DFT results

SrCaB12 [P4/mmm, #123]
functional: DFT (r2SCAN)
volume: 10 Å3/atom

Lu2ZrN2 [R-3m, #166]
functional: HSE06+D3(BJ)
volume: 15 Å3/atom

La2NiAu3 [Pmm2, #25]
functional: DFT (r2SCAN)
volume: 23 Å3/atom

SnAu2H8 [P-1, #2]
functional: r2SCAN+D3(BJ)
volume: 11 Å3/atom

In3PbBi [P21/m]
functional: DFT (r2SCAN)
volume: 30 Å3/atom

CsRbAu2SSe [Amm2]
functional: DFT (PBEsol)
volume: 36 Å3/atom

Hg(AsF6)F [P21/c]
functional: r2SCAN+rVV10
volume: 14 Å3/atom
observed: volume = 14.90 Å³/atom (150 K, diffraction)

MgHBr [C2/m, #12]
functional: r2SCAN+rVV10
volume: 19 Å3/atom

PbZnSe2 [P4/mmm, #123]
functional: DFT (PBEsol)
volume: 22 Å3/atom

L12 Pt3In [Pm-3m], +0.8% uniaxial strain along [110]
functional: DFT (PBEsol)
volume: 16 Å3/atom
observed: unstrained Pt3In (Pm-3m): volume = 15.86 Å³/atom (diffraction)

Rb2NbO3F [I4mm, #107]
functional: DFT (r2SCAN)
volume: 17 Å3/atom

Mn2TaSe4 [P-1, #2]
functional: DFT (r2SCAN)
volume: 21 Å3/atom